crystal  symmetry  system  method  result  measured
monoclinic Sr$_2$PdSn$_2$O$_8$  C2/m  T/K = 300  r2SCAN meta-GGA  heat-carrier mean free path (median) 81 nm; median phonon group velocity (heat-carrying modes) 2.9 km s⁻¹; τ$_{median}$ of heat-conducting phonons 25 ps  -
ScCuGe  P-62m  -  r2SCAN meta-GGA  abs(C$_Q$) for Cu 2.47 MHz; frequency of the uppermost Cu NQR line 1.25 MHz  -
rhombohedral Rb$_3$KVCl$_6$  R$\bar{3}$c  -  r²SCAN+U+rVV10  density of states effective mass for electrons 8.6 mₑ; CB effective density of states at room temperature 6.3e+20 per cm³; CB1–CB2 separation within the CBM spin channel 0.00 eV; effective hole mass for density of states calculations 29 mₑ; N$_V$ (300 K) 3.9e+21 per cm³; splitting between the top valence band and the next same-spin band 0.00 eV  -
rhombohedral WO$_2$ (tungsten dioxide)  R3m  -  DFT-LDA  mean atomic volume 11.0 A^3/atom  WO2 (P21/c): volume 11.09 Å³/atom (diffraction)
tetragonal Ba$_2$IrO$_4$  P4/mmm  -  r2SCAN meta-GGA  largest sphere-integrated spin magnetisation 1.16 μ_B  Ba2IrO4 (I4/mmm): ordered moment 0.34 μB (for Ir, muon spin rotation)
triclinic CaLa$_2$CrO$_6$  P$\bar{1}$  -  r²SCAN+U  G 45.2 GPa; tensile modulus 123 GPa; Poisson ratio 0.36; mass density 5.88 g/cc; bulk modulus −V(∂P/∂V) 142 GPa; elastic anisotropy (universal index) 6.8  -
tetragonal SiSe$_2$ (silicon diselenide)  I$\bar{4}$2d  -  a calculation of effective masses (r²SCAN on HSE06+D3's structure, without spin-orbit coupling)  energy of the lowest opposite-spin conduction state above the conduction band minimum 0.00 eV; splitting between the lowest and next conduction bands at the conduction band minimum 0.81 eV; smallest energy separation to the next band among states near the valence band maximum 0.29 eV; effective hole mass m$_h$* along the direction of smallest mass 0.97 mₑ; m$_h$* along the heaviest direction 1.10 mₑ; splitting between the spin-up and spin-down valence band maxima 0.00 eV  -
AuCu3-type ThSn$_3$  -  -  r2SCAN meta-GGA  G 28.6 GPa; tensile modulus 76.1 GPa; Poisson ratio 0.33; mass density 9.15 g/cc; bulk modulus −V(∂P/∂V) 74.2 GPa; elastic anisotropy (universal index) 0.84  density 9.3 g/cm³ (L12, 298 K, X-ray powder diffraction)